| Formula | Symmetry | Case | observed | Theory | Remark | Result |
|---|---|---|---|---|---|---|
| Al4CO4 | Cmc21 | -0.5% biaxial strain in the (001) plane | unstrained Al4CO4 (Cmc21): volume 12.46 Å³/atom (diffraction) | MS-PBEl | - | volume 13 Å³/atom |
| Ag2WS4 | I-42m | +3% uniaxial strain along [100] | - | r2SCAN+rVV10 | - | lowest optical phonon at the zone centre (negative if imaginary) 46.63 cm⁻¹ |
| 6H-BaTiO3 | - | hole carriers | - | HSE06+SOC | - | Seebeck coefficient at 900 K (doping 1e+18 per cm³) 804 μV/K; Seebeck coefficient at 900 K (doping 1e+19 per cm³) 606 μV/K; Seebeck coefficient at 900 K (doping 1e+20 per cm³) 409 μV/K; Seebeck coefficient at 900 K (doping 1e+21 per cm³) 222 μV/K |
| orthorhombic FeAs2(010)/cubic SrO(100) heterostructure, coincidence cell 2 | - | - | - | r2SCAN+rVV10 with HSE06 band edges | - | valence offset (film less substrate) 0.134 eV; conduction offset (film less substrate) -3.32 eV |
| Zr-Cu-Ga-Al compound ZrCuGaAl | Pmmm | - | - | r²SCAN | - | absorption of a small sphere in water (400 to 700 nm) 13 μm²/μm³; absorption of a small sphere in water (700 to 1350 nm) 7.2 μm²/μm³ |
| In5P4Sb | Imm2 | - | - | HISS+SOC | - | computed smallest direct gap 1.008 eV |
| ZnTe | F-43m | - | shear modulus 23.5 GPa, Young's modulus 60 GPa (polycrystal, 298 K) | r2SCAN+rVV10 | - | shear modulus 25 GPa; Young's modulus 65 GPa |
| BiSb3SeTe5 | Pm | - | - | rVV10 | - | energy of formation -0.2 eV/atom |
| ZrP2O6F2 | P-3m1 | - | - | TPSS | doubtful | mean electron mass 1.09 m_e |
| In2Ga2PAs3 | Cmm2 | P1 ordering, 67% unlike pairs | - | HSE06 | - | computed band gap 0.9 eV |
| tetragonal AlGaAs2(112) [zincblende (110)]/tetragonal CuInSe2(110) heterostructure, coincidence cell 2 | - | - | - | r2SCAN+rVV10 with dielectric-dependent hybrid r2SCAN band edges | not checked against measurements | valence offset (film less substrate) -0.11 eV; conduction offset (film less substrate) 0.97 eV |
| RbK2NaI4 (rubidium potassium sodium iodide) | P2/m | - | - | r2SCAN+rVV10 | - | nearest neighbours (Na–I) 3.35 Å; nearest neighbours (K–I) 3.42 Å; nearest neighbours (Rb–I) 3.53 Å |
| K3NaZn2Ge2 (potassium sodium zinc germanide) | Pm | - | - | r²SCAN | - | distance to the next valence band 0.71 eV |
| SrCaZnSi3 (strontium calcium zinc silicide) | Fmmm | - | - | r²SCAN | - | mean interband ε2 from 800 to 2500 nm 15 |
| C6H4CuN5 | P-1 | - | - | HSE06 | - | computed band gap 3.0 eV |
| orthorhombic SiAs2 | - | two-dimensional (2D) nanosheet, 2 layers thick | - | r2SCAN+D3(BJ) | - | cleavage energy 0.4 J/m2 |
| HfPtZn2 | Cmcm | - | - | r²SCAN | - | volume 16 Å³/atom |
| Hf2Te3 (hafnium telluride) | P21/m | - | - | HSE06 | - | computed band gap with spin-orbit coupling 0.00 eV |
| LuIr | P63/mmc | -2.4% uniaxial strain along [0001] | - | HSE12s | - | density of states within about 0.2 eV of the Fermi level 0.567 states/eV per atom; mean Fermi velocity 3.649 10⁵ m/s; uniaxial stress, positive in tension -2.197 GPa |
| Ca6Sn2NS | Fm-3m | - | - | r2SCAN+rVV10 | - | permittivity at 633 nm (ε1) 12; permittivity at 633 nm (ε2) 3.2 |
| RaMnO2Br | Cmcm | - | - | r2SCAN+U | - | electron mass (along c) 0.93 m_e; electron mass (along a) 5.4 m_e |
| a-Ni62Ti38 | - | - | - | r²SCAN | a learned potential made the glass | density 7.159 g/cm³; formation energy -0.319 eV/atom |
| Ga2MoO6 (gallium molybdenum oxide) | P42/mnm | - | - | r²SCAN | - | bulk modulus 220 GPa |
| Lu2SnO4 (lutetium tin oxide) | Pmmn | - | - | r2SCAN+rVV10 | - | computed least direct gap 1.77 eV |